Calculated properties

Compound	Space group	System	Method	Remark	Result	expt.
BiAsSe3	P2_1/m, #11	electrons as charge carriers	r2SCAN + spin-orbit coupling	The undoped crystal's own electrons and holes change the coefficient by 10 μV/K or more up to 10¹⁸ per cm³ at 300 K, up to 10¹⁹ at 600 K and up to 10²⁰ at 900 K, and the second set's often at heavier doping and lower temperature too. Those values, of which some even have their sign reversed, hang on the gap, and on giving electrons and holes the same relaxation time. r2SCAN usually makes a gap too narrow. HSE06 gives these bands a gap of 0.30 eV	thermopower S with 1e+20 carriers/cm³ at 900 K -169 uV/K; thermopower S with 1e+21 carriers/cm³ at 900 K -74 uV/K	-
CsKAs	P6_3/mmc, #194	-	r2SCAN+rVV10	-	volume 37.2 Å³/atom	-
BaPdSn	P213	-	r2SCAN	-	elastic tensor component C11 69.8 GPa; elastic tensor component C12 41.3 GPa; elastic tensor component C44 17.5 GPa	-
LiSr2CoN2	P42/mnm	-	r2SCAN	-	bulk elastic modulus 70 GPa	-
BiCu2InSe4	I-42m	-	r2SCAN+rVV10 shifted to the HSE06 gap	-	RI at 589 nm (polarization ⊥ c) 4.12; refractive index nc at 589 nm 3.91	-
Tl3HCl4	Pmn21	-	r2SCAN+rVV10	-	volume 27.0 Å³/atom	-
double perovskite Sr2ZnMoO6	I4/m, #87	hydrogen at an interstitial site, defect formation energy minimized over growth conditions	r2SCAN with HSE06 band edges	further charges may be stable	defect formation energy with EF halfway between the VBM and CBM -0.02 eV	-
Mo11Si5	Fmm2, #42	non-spin-polarized	r2SCAN	-	formation energy from the elements -0.27 eV atom⁻¹	-
Pd4Pt	R-3m, #166	-	r2SCAN	-	Curie transition temperature 389 K; mean-field estimate of the ordering temperature 476 K; paramagnetic Curie temperature θp 473 K; magnon energy bandwidth 836 meV	-
GeP	R-3m	-	r2SCAN+D3(BJ)	-	volume 21.6 Å³/atom	GeP (C2/m): volume = 20.75 Å³/atom (90 K, diffraction)
Ca2TiSnO6	Fm-3m, #225	-	r2SCAN	-	formation energy from the elements -2.85 eV atom⁻¹	-
Y5Mo2O12	C2/m, #12	O 1s core-level photoemission, reference: IrO2, in space group 136	r2SCAN	-	initial-state contribution to the core-level shift -1.38 eV	-